Simulation summary

Q: What does r2SCAN meta-GGA give for Y2PdPt (P21/m)?
A: The states at Fermi level with spin-orbit coupling is 0.64 per eV per atom.

Task: estimate the r2SCAN+U result for FePaTcO6 (P-31c).
Answer: site moments (Fe) 4.00 μB, site moments (Pa) -0.05 μB and site moments (Tc) -1.50 μB

Q: What does r2SCAN meta-GGA give for Ti2N (P-3m1, #164) (remark: doubtful)?
A: The formation energy is -1.4 eV per atom.
Experimentally, Ti2N (P42/mnm) has a formation enthalpy of -397.4 kJ/mol, or -1.373 eV/atom (handbook value quoted as experimental).

Q: What does HSE06 hybrid DFT give for CaPbTe2 (P4/mmm, #123) (on the lattice of CaSnTe2)?
A: The theoretical smallest direct gap is 1.344 eV.

Task: estimate the HSE06 hybrid DFT result for AgCdAlTe3 (Cm, #8).
Answer: theoretical least direct gap 1.34 eV

Q: What does r2SCAN+rVV10 give for the Bi2Se3 (001) surface (C2/m, #12) (top layer 2 Se, then Bi)?
A: The theoretical gap at face is 0.60 eV.

Task: estimate the r2SCAN+rVV10 result for the (010) surface of Ag2HgSiTeSe3 (Cm) (remark: on (010), S next to Ag and Hg, H to Se).
Answer: energy of H2S's fragments side by side in the try's functional -0.71 eV

Task: estimate the r2SCAN+rVV10 result for a-Hf0.9Lu0.1OxNy (N/(N+O) = 0.5) (remark: a learned potential made the glass).
Answer: density 10.2 g/cm³

Task: estimate the LDA+U result for PbCa2CuSi2O8 (P-3m1, #164).
Answer: net magnetic moment 0.1 μB per atom

Task: estimate the r2SCAN+rVV10 result for BaSc2Sb2 (I4/mmm, #139).
Answer: reflectance (450 nm) 33 %, reflectance (550 nm) 39 %, reflectance (633 nm) 36 % and reflectance (650 nm) 35 %

Q: What does r2SCAN+rVV10 shifted to the HSE06 gap give for Ba8PN3Br4 (R-3m, #166)?
A: The theoretical onset above band gap is 0.27 eV, the onset of direct absorption at 10 per μm is 2.82 eV, the direct absorption at 589 nm is 0.91 per μm and the efficiency of an ideal solar cell 0.5 μm thick by direct absorption is 18.9 %.

Q: What does r2SCAN meta-GGA give for La2Rh4Sn3As (P-4m2, #115)?
A: The electrons per atom (filled shells, As 4p) is 3.4 and the band centre from the Fermi level (filled shells, As 4p) is -3.88 eV.